formula  space group  case  method  remark  result  measured
ScRh2Bi  Fm-3m  -  DFT-r2SCAN  -  site moments (Rh) 0.29 μB; site moments (Bi) 0.04 μB  -
SrPdAs  P63/mmc  -  DFT-r2SCAN  -  plasma energy 4.7 eV; root mean square Fermi speed 0.57 ×10⁶ m/s; coupling weighted logarithmic mean phonon energy 11 meV; coupling weighted root mean square phonon energy 13 meV; lambda times mean square phonon energy 87 meV²; phonon energy below which half of lambda lies 10 meV  -
FeB2  #62  -  DFT-r2SCAN  -  highest polar longitudinal frequency 947 cm-1  -
PuCs3S3  #2  -  r²SCAN+rVV10 shifted to the HSE06 gap  -  refractive index at 589 nm (at 25° from b) 1.86; refractive index at 589 nm (at 32° from c) 1.90; refractive index at 589 nm (at 59° from a) 2.00  -
CoGeTeO6  #163  -  r²SCAN+U  -  electrons per atom (filled shells, Te 5s) 0.7; band centre from the valence band top (filled shells, Te 5s) -9.99 eV; electrons per atom (filled shells, Te 5p) 1.3; band centre from the valence band top (filled shells, Te 5p) -5.73 eV; electrons per atom (filled shells, O 2p) 5.0; band centre from the valence band top (filled shells, O 2p) -3.02 eV  -
Sr2AgGaN  P21/m  -  DFT-r2SCAN  -  mean interband ε2 from 800 to 2500 nm 16  -
KInSe2  Fdd2  -  HSE06+D3  -  computed least direct gap 2.46 eV; density 4.31 g/cm³  KInSe2 (C2/c): optical gap = 2.71 eV (at an unstated temperature, from a Tauc plot of absorption, on a film)
Cu3Er3Sb4  #220  -  DFT-r2SCAN  4f levels left out  computed band gap 0.47 eV  -
NbScC  #59  -  DFT-r2SCAN  -  mean Bader basin volume (Sc) 13.5 Å³; mean Bader basin volume (Nb) 19.4 Å³; mean Bader basin volume (C) 14.2 Å³  -
P63/mmc TlInS2(0001) on I41/amd TiO2(101)  -  -  r²SCAN+rVV10 with HSE06 band edges  -  valence offset (film less substrate) 3.47 eV; conduction offset (film less substrate) 0.666 eV  -
Ru2InO6(0001) slab  #164  In-terminated, with 3 O beneath  DFT-r2SCAN  -  outer atoms move out from slab middle (In) -0.08 Å  -
SnNa2O3(13-3) slab  #15  O-terminated, with Na2SnO beneath, from the bulk band edges  DFT-r2SCAN  -  surface ionization energy 5.74 eV  -
Sn2Ba3P4  #14  -  DFT-HSE06  -  complexity factor of the electrons in HSE06 1.8; electron mass in HSE06, in the lightest direction 0.19 mₑ; electron mass in HSE06, in the heaviest direction 1.53 mₑ; least vertical distance from the electrons' band to the next, near its edge, in HSE06 0.04 eV; assured complexity factor of the electrons in HSE06 1.8; assured density-of-states mass of the electrons in HSE06 0.62 mₑ  -
La5Ge6  #65  -  DFT-r2SCAN  -  mean Bader charge (La) 1.30 e; mean Bader charge (Ge) -1.08 e  -
NpLi2KBr6  #146  -  r²SCAN+rVV10  -  site moments (Np) 3.77 μB  -
VCsI3  #194  -  r²SCAN+U+rVV10  -  distance to the next valence band of its spin 0.00 eV  -
CuYO3  #57  T = 600 K  DFT-r2SCAN  -  median free path (heat carriers) 24 nm; median speed (heat carriers) 3.4 km/s; median lifetime (heat carriers) 6.0 ps  -
BaCoGa2  Cmcm  -  DFT-r2SCAN  -  bulk modulus 48 GPa  -
Ag5Li3F8  #166  -  DFT-r2SCAN  -  electron mass (in the ab plane) 0.62 m_e; electron mass (along c) 0.56 m_e  -
SbAsTeSe2  #160  -  HSE06+SOC  -  undoped Seebeck coefficient (300 K) -207 μV/K; undoped Seebeck coefficient (600 K) -66 μV/K  -
As2S0.312Se2.688  P21/c  random alloy  r²SCAN+rVV10  -  mixing energy 1.9 meV/atom; interaction parameter 0.033 eV per shared site; density 4.77 g/cm³; volume above Vegard's law 0.2 %  -
UBe2RbCl8  #148  -  r²SCAN+U shifted to the HSE06 gap  -  onset of direct absorption at 1 per μm 3.49 eV; computed onset above band gap 0.03 eV; onset of direct absorption at 10 per μm 3.71 eV; direct absorption at 589 nm 0.00 per μm; efficiency of an ideal solar cell 0.5 μm thick by direct absorption 1.3 %  -
Cu2AgPS4  #121  fluorine atom occupying a sulfur lattice site (F_S), at the chemical potential limit most favorable to the defect  r²SCAN with HSE06 band edges  -  formation energy with Fermi level in mid gap 1.30 eV  -
Pd3ZrSc2  #65  -  DFT-r2SCAN  -  states at the Fermi level per eV per atom of its element (Sc 3d) 0.81; states at the Fermi level per eV per atom of its element (Zr 4d) 1.42; states at the Fermi level per eV per atom of its element (Pd 4d) 0.25  -